{"formula": "rhombohedral Cs1 I6 Li2 Sb1", "sg": "R3̄, rhombohedral", "xc": "r2SCAN+rVV10", "E_above_hull [meV/atom]": 45, "energy of cohesion [eV per atom]": 2.59, "mass density [g/cm^3]": 3.91, "formation energy with SOC [eV per atom]": -1.018}
{"formula": "monoclinic Dy2 Er1 Li3 S6", "sg": "C2/m, monoclinic", "xc": "r²SCAN", "remark": "4f levels left out", "E_above_hull [meV/atom]": 0.0, "mass density [g/cm^3]": 4.83}
{"formula": "monoclinic Br5 In1 Mg1 Zn1", "sg": "C2/c, monoclinic", "xc": "r2SCAN+rVV10", "E_above_hull [meV/atom]": 41, "energy of cohesion [eV per atom]": 2.86, "mass density [g/cm^3]": 4.23}
{"formula": "CeSb", "sg": "P4/mmm", "xc": "r2SCAN+rVV10", "E_above_hull [meV/atom]": 267, "energy of cohesion [eV per atom]": 4.67, "mass density [g/cm^3]": 7.56, "formation energy with SOC [eV per atom]": -1.096, "measured": "CeSb (Fm-3m): formation enthalpy = -252 kJ/mol, or -1.306 eV/atom (calorimetry)"}
{"formula": "CuSbOS", "sg": "Pbcm", "xc": "r²SCAN", "E_above_hull [meV/atom]": 62, "energy of cohesion [eV per atom]": 3.76, "mass density [g/cm^3]": 5.60, "formation energy with SOC [eV per atom]": -0.695}
{"formula": "trigonal Cl6 Rb1 Ru1 Zn1", "sg": "P312, trigonal", "xc": "r2SCAN+rVV10", "E_above_hull [meV/atom]": 46, "energy of cohesion [eV per atom]": 3.24, "mass density [g/cm^3]": 3.14}
{"formula": "monoclinic S1 Se1 Sn1 Tl2", "sg": "P2₁/m, monoclinic", "xc": "r2SCAN+rVV10", "E_above_hull [meV/atom]": 14, "energy of cohesion [eV per atom]": 3.24, "mass density [g/cm^3]": 7.00, "formation energy with SOC [eV per atom]": -0.400}
{"formula": "Y4C2O", "sg": "Imma", "xc": "r²SCAN", "E_above_hull [meV/atom]": 40, "energy of cohesion [eV per atom]": 6.19, "mass density [g/cm^3]": 5.12}